DFT results

Ti2Si (space group I4/mcm)
functional: r2SCAN meta-GGA
formation enthalpy: -0.72 eV/atom

Mg2Fe3Ga (space group R-3m)
functional: TPSS
remark: doubtful: it includes the strain energy of another functional's geometry
formation enthalpy: 0.00 eV/atom

Ga6Mg2N (space group Fm-3m)
functional: HSE06 hybrid DFT
formation enthalpy: 0.21 eV/atom

PtSnZrS4Se2 (space group Cm)
functional: DFT-LDA
remark: doubtful: it includes the strain energy of another functional's geometry
formation enthalpy: -0.79 eV/atom

EuGd2Te4 (space group P2/m)
functional: r2SCAN+rVV10
formation enthalpy: -1.73 eV/atom

lithium azide (space group C2/m)
functional: rVV10
formation enthalpy: -0.21 eV/atom
experimental value: formation enthalpy = 10.79 kJ/mol (thermochemical measurement)

AgRb3F8 (space group P6_3mc)
functional: r2SCAN meta-GGA
formation enthalpy: -1.96 eV/atom

SnNi8La3 (space group R3m)
functional: r2SCAN meta-GGA
formation enthalpy: -0.25 eV/atom

Ba2SbCl (space group R-3m)
functional: DFT (PBEsol)
formation enthalpy: -1.63 eV/atom

CuPd2Ti (space group P4/mmm)
functional: r2SCAN meta-GGA
formation enthalpy: -0.47 eV/atom

Heusler InAu2Nd
functional: r2SCAN meta-GGA
formation enthalpy: -0.76 eV/atom

SnMgPb2S5 (space group Cmc2_1)
functional: r2SCAN+rVV10
formation enthalpy: -0.81 eV/atom

MgK2C2O6 (space group R-3m)
functional: MACE-MPA-0 (machine-learned potential)
formation enthalpy: -2.07 eV/atom

AuCu3-type Pt3Lu
functional: rev-vdW-DF2
formation enthalpy: -1.05 eV/atom

GaTa3 (space group I-4)
functional: r2SCAN meta-GGA
formation enthalpy: -0.18 eV/atom

Rh2Ir2ZrY3 (space group P4/mmm), (4+4) SL
functional: MS0
remark: doubtful: it includes the strain energy of another functional's geometry
formation enthalpy: -0.81 eV/atom

SnTa2S4Se2 (space group P3m1)
functional: rVV10
formation enthalpy: -0.69 eV/atom

FeMoZr (space group Amm2)
functional: r2SCAN meta-GGA
formation enthalpy: -0.10 eV/atom

PtCoFeMn (space group F-43m)
functional: r2SCAN meta-GGA
formation enthalpy: -0.33 eV/atom

SnSb4Se4 (space group P-3m1)
functional: optB86b-vdW
formation enthalpy: -0.24 eV/atom

GaTa2B (space group P6_3/mmc)
functional: r2SCAN meta-GGA
formation enthalpy: -0.55 eV/atom

ZnGeS3 (space group R-3)
functional: BLYP
remark: doubtful: it includes the strain energy of another functional's geometry
formation enthalpy: -0.25 eV/atom

NbTa3Ba5O15 (space group P3m1)
functional: DFT (PBEsol)
formation enthalpy: -3.13 eV/atom

RaSeO3 (space group P21/m)
functional: r2SCAN meta-GGA
formation enthalpy: -2.01 eV/atom